DFT results

compound	symmetry	system	experiment	method	remark	mean linear thermal expansion coefficient at 300 K [10⁻⁶/K]	mean Grüneisen parameter at 300 K	heat capacity at constant pressure at 300 K [J/(mol K)]	entropy at 298.15 K [J/(mol K)]
D022 tantalum trialuminide (TaAl3)	I4/mmm	-	linear thermal expansion coefficient 11.7 10⁻⁶/K	DFT (PBEsol)	-	8.786	1.564	89.28	96.16
cubic gallium(III) antimonide (GaSb)	-	-	linear thermal expansion coefficient 6.3 10⁻⁶/K (zincblende, 293 K), Grüneisen parameter 0.75 (high-temperature value, thermal expansion), heat capacity 48.6 J/(mol K) (zincblende, single crystal, 298 K), standard entropy 18.18 cal/(mol K) (298.15 K)	DFT (PBEsol)	-	6.455	0.728	47.80	77.32
zinc-blende ZnTe	-	P = 1 GPa	ZnTe (F-43m) at ambient pressure: linear thermal expansion coefficient 8.2 10⁻⁶/K (300 K); ZnTe (cubic, F-43m) at ambient pressure: heat capacity 51 J/(mol K) (300 K); ZnTe (zincblende, F-43m) at ambient pressure: Grüneisen parameter 0.07 (low-temperature limit, from thermal expansion), standard entropy 18.68 cal/(mol K) (298 K)	DFT (PBEsol)	-	6.890	0.786	48.20	81.22
cubic diamond (carbon) (C)	-	-	linear thermal expansion coefficient 1 10⁻⁶/K (diamond, 298 K), Grüneisen parameter 1.1 (diamond, derived from expansion, compressibility and heat capacity), heat capacity 1.46 cal/(mol K) (diamond, 298.16 K), standard entropy 2.377 J/(mol K) (diamond, 298 K)	DFT (PBEsol)	-	1.033	0.753	6.296	2.351
B2 AuZn	Pm-3m	-	linear thermal expansion coefficient 16.4 10⁻⁶/K (293 K), heat capacity 52.6 J/(mol K) (298 K)	DFT (PBEsol)	-	21.42	3.462	52.22	94.44
yttrium magnesium boride (Y₂MgB₆)	R-3m	-	-	DFT (PBEsol)	-	7.013	1.302	160.47	130.86
Na₄H₃F	Pm-3m	-	-	PET-OMAD-S (machine-learned potential)	doubtful	31.04	1.158	151.28	167.60
titanium indium nitride (Ti₃InN₄)	Pm-3m	-	-	PET-OMAD-S (machine-learned potential)	-	5.150	1.224	155.60	143.20
zinc-blende ZnSe	F-43m	P = 2 GPa	ZnSe (F-43m) at ambient pressure: linear thermal expansion coefficient 7.57 10⁻⁶/K (CVD material), Grüneisen parameter 0.75 (high-temperature value, thermal expansion), heat capacity 49 J/(mol K) (polycrystal, CVD); ZnSe (α, F-43m) at ambient pressure: standard entropy 68.1 J/(mol K) (298.15 K, Knudsen effusion)	PET-OMAD-S (machine-learned potential)	-	5.853	0.695	47.28	71.72
rock-salt scandium monosulphide (ScS)	-	-	-	PET-OMAD-S (machine-learned potential)	-	10.53	1.533	45.00	49.50
CsCl-type IrAl	-	P = 10 GPa	-	DFT (PBE)	-	6.756	1.987	45.02	53.18
α-elemental tantalum (Ta)	-	-	linear thermal expansion coefficient 6.5 10⁻⁶/K (300 K, experiment column), Grüneisen parameter 1.64 (300 K, thermodynamic value), heat capacity 25.3 J/(mol K) (273 to 373 K, mean over range), standard entropy 41.5 J/(mol K) (298 K)	PET-OMAD-S (machine-learned potential)	-	7.858	1.828	24.65	43.29
yttrium ruthenium boride (YRu₃B₂)	P6/mmm	-	-	DFT (PBEsol)	-	7.610	2.008	129.72	156.18
Sc₄AgRh₃ intermetallic	Im-3m	-	-	PET-OMAD-S (machine-learned potential)	-	11.57	1.884	192.48	273.84
diamond-cubic Ge	Fd-3m	-	linear thermal expansion coefficient 5.75 10⁻⁶/K (diamond), Grüneisen parameter 0.72 (at normal volume (V/V0 = 1)), heat capacity 22.2 J/(mol K) (diamond cubic, 293 K), standard entropy 31.1 J/(mol K) (298.15 K, evaluated compilation)	DFT (PBEsol)	-	6.282	0.756	23.24	32.39
columbium (Nb)	Im-3m	-	linear thermal expansion coefficient 7.1 10⁻⁶/K (bcc, 291 to 373 K, 99.92% pure), Grüneisen parameter 1.58, heat capacity 25.1 J/(mol K) (293 K, listed as c_v), standard entropy 37 J/(mol K)	DFT (PBEsol)	-	6.964	1.638	25.05	35.43
yttrium lutetium boride (Y₂LuB₆)	R-3m	-	-	DFT (PBEsol)	-	5.976	1.229	162.63	141.57
CsCl-type TiRu	-	-	-	DFT (PBEsol)	-	6.397	1.673	46.14	52.34
rock-salt rubidium bromide (RbBr)	-	-	linear thermal expansion coefficient 38.3 10⁻⁶/K (298 K), Grüneisen parameter 1.37 (298.15 K, thermodynamic), heat capacity 51.5 J/(mol K) (298 K), standard entropy 108.3 J/(mol K) (298.2 K, heat capacity integration)	DFT (PBEsol)	-	39.15	1.606	52.20	108.16
B1 calcium monotelluride (CaTe)	-	-	standard entropy 80.8 J/(mol K) (298 K)	DFT (PBEsol)	-	15.55	1.478	49.22	80.76
rock-salt RbCl	Fm-3m	-	linear thermal expansion coefficient 35.3 10⁻⁶/K (NaCl structure, 283 K, dilatometer), Grüneisen parameter 1.53 (298.15 K, thermodynamic), heat capacity 51.21 J/(mol K) (rock-salt, 298 K), standard entropy 95.9 J/(mol K) (B1, 298.15 K)	DFT-LDA	-	28.05	1.482	50.60	90.26
BaHg	R-3m	-	-	PET-OMAD-S (machine-learned potential)	-	23.83	1.595	51.26	119.04
cadmium dolomite (Mg₀.₅Cd₀.₅CO₃)	-	-	-	DFT (PBEsol)	-	10.07	1.226	79.20	80.90
Li₂MgAg₃ intermetallic	P-3m1	-	-	PET-OMAD-S (machine-learned potential)	-	29.12	2.018	143.88	214.20
Ni₃PtAl₄ intermetallic	Im-3m	-	-	DFT (PBEsol)	-	12.40	2.195	187.28	231.44
LuRu intermetallic	Pm-3m	-	-	PET-OMAD-S (machine-learned potential)	-	9.925	1.728	49.18	79.74
body-centered cubic strontium (Sr)	-	-	Sr (Fm-3m): linear thermal expansion coefficient 22 10⁻⁶/K, standard entropy 52 J/(mol K) (298 K); Sr (fcc, Fm-3m): Grüneisen parameter 1.1 (293 K), heat capacity 26.4 J/(mol K)	DFT (PBEsol)	-	27.24	1.234	26.33	54.93
GeC₇	P-43m	-	-	DFT (PBEsol)	-	2.152	0.903	82.08	44.976
rock-salt burnt lime (CaO)	Fm-3m	P = 16 GPa	CaO (Fm-3m) at ambient pressure: linear thermal expansion coefficient 13.8 10⁻⁶/K (273 to 1973 K), Grüneisen parameter 1.19, heat capacity 42 J/(mol K) (298.15 K, evaluated compilation), standard entropy 39.75 J/(mol K)	DFT-LDA	-	5.971	1.283	39.56	32.70
PbF2	Fm-3m	-	linear thermal expansion coefficient 29 10⁻⁶/K (β, 300 K), Grüneisen parameter 0.8 (fluorite, low-temperature limit), heat capacity 73.8 J/(mol K) (cubic, 282 K), standard entropy 114.43 J/(mol K) (beta)	PET-OMAD-S (machine-learned potential)	-	34.60	3.127	78.09	114.48
yttrium zirconium boride (YZrB₄)	Pmmm	-	-	PET-OMAD-S (machine-learned potential)	-	6.406	1.425	102.66	80.82
CsCl-type PdCa	Pm-3m	-	-	DFT (PBEsol)	-	18.35	1.795	50.08	84.04